First-principles data

| Crystal | Symmetry | Case | lab value | Functional | Computed band gap [eV] |
|---|---|---|---|---|---|
| CuCoO₄ | #65 | - | - | HSE06 | 0.00 |
| Cu₆Ge₂S | #189 | cell parameters taken from Pd₆Ge₂S | - | r2SCAN | 0.00 |
| TiLaN₂ | #123 | cell parameters taken from LaMoN₂ | - | PBEsol | 0.00 |
| AuAgCo₄Y₆ | #139 | - | - | HSE06 | 0.00 |
| TaCu₂Pb₂Ba₂O₈Cl | #123 | - | - | HSE06 | 2.52 |
| NaNi2IO6 | R3 | - | - | r2SCAN+U | 2.36 |
| BeGeN2 | Pna21 | - | BeGeN2 (Pmc21): band gap = 4.9 eV (powder, diffuse reflectance) | evGW0 | 5.72 |
| ZnSb₂F₈ | #12 | - | - | HSE06 | 5.77 |
| MgHg2Be2ZnS6 | Cm | - | - | evGW@r2SCAN | 2.99 |
| Cu3AuMg6 | Amm2 | - | - | PBEsol | 0.00 |
| Mg₂Cd₂SeTe₃ | #160 | - | - | HSE06 | 1.64 |
| Ir₂LaSrP₂ | #164 | - | - | HSE06 | 0.00 |
| PaBiLi₂O₆ | #148 | - | - | HSE06 | 3.27 |
| terbium cobaltate (TbCoO₃) | #62 | (100) facet, thickness t = 5.5 Å | - | PBEsol | 0.00 |
| CdCu₂SiSe₂S₂ | #42 | - | - | HSE06 | 1.90 |
| ScY₂Na₃Se₆ | #12 | - | - | HSE06 | 2.50 |